DFT results

r2SCAN meta-GGA gives AgIrTeO6 [P-31c] (for T = 300 K) a size of cubic forces relative to harmonic forces in per cent for classical thermal motion of 15, a percent of heat-carrying phonon scattering due to four-phonon processes of 11 and a wave-like tunneling share of κL in percent of 4.
r2SCAN+SOC gives n-type carriers in CsAlO2 [Fd-3m] a thermoelectric power (TEP) at 600 K with doping of 1e+18 per cubic centimetre of -478 μV K⁻¹, a thermoelectric power (TEP) at 600 K with doping of 1e+19 per cubic centimetre of -288 μV K⁻¹, a thermoelectric power (TEP) at 600 K with doping of 1e+20 per cubic centimetre of -166 μV K⁻¹ and a thermoelectric power (TEP) at 600 K with doping of 1e+21 per cubic centimetre of -135 μV K⁻¹.
r2SCAN+rVV10 predicts that bixbyite-type Pr2O3(110) on a SnO2(100) substrate has a work of separation of 1.03 J m-2, a shortest nearest-neighbor distance across the interface of 1.99 Å and a potential step due to the interface dipole of -2.75 eV.
DFT (PBEsol) predicts that Au2SnSb [R3m] has a calculated E_gap of 0.00 eV.
r2SCAN+rVV10 predicts that Tl3Pa2PuTe6 [C2/m] has a number of electrons in occupied 6d states per Pu atom of 2.0, a number of electrons in occupied 5f states per Pu atom of 5.6, an occupied Pu 5f band center relative to the valence band maximum of -0.80 eV, a number of electrons in occupied 5s states per Te atom of 1.6, an occupied Te 5s band center relative to the valence band maximum of -11.68 eV and a number of electrons in occupied 5p states per Te atom of 4.3.
PET-OMat-S (machine-learned potential) gives D019 Fe3Ga [P63/mmc] ((10-10) biaxial strain, ε = +1.6%) a lowest zone-center optical phonon frequency (negative if imaginary) of 112.2 cm-1.
r2SCAN meta-GGA gives Cu4Ag3Au2 [C2/m] a density of electronic states at εF of 0.27 per eV per atom.
HSE06 hybrid DFT gives SrCa2Cd3Se6 [C2] (remark: doubtful: it includes the strain energy of another functional's geometry) an energy of mixing ΔE_mix (reference states: SrCa5Se6 and SrCd5Se6, both in space group C2/m) of 18.68 meV atom⁻¹.
r2SCAN+U gives Cr3BO6 [Pnma] an atomic volume of 9.2 Å3/atom. When it is measured, the volume is 9.14 Å³/atom (diffraction).
DFT (PBEsol) predicts that Zr_Ca in CaMgNi2In4 [Amm2] (1-in-4 replacement) has an average DOS within approximately ±0.4 eV of the Fermi level of 0.452 states/eV per atom.
PBEsol+SOC predicts that Ti2FeGa [F-43m] (fixed Mn2FeGa cell) has an average DOS within approximately ±0.2 eV of the Fermi level of 1.313 states/eV per atom and a largest atomic spin magnetic moment of 0.001 μB.
r2SCAN meta-GGA predicts that a random substitutional alloy of ScAg3Au [I4/m] has a mean separation between nearest-neighbor scandium and silver atoms of 2.94 Å, a mean separation between nearest-neighbor scandium and gold atoms of 2.88 Å, an average Ag–Ag nearest-neighbor distance of 2.92 Å, a mean separation between nearest-neighbor silver and gold atoms of 2.94 Å and an average Au–Au nearest-neighbor distance of 2.98 Å.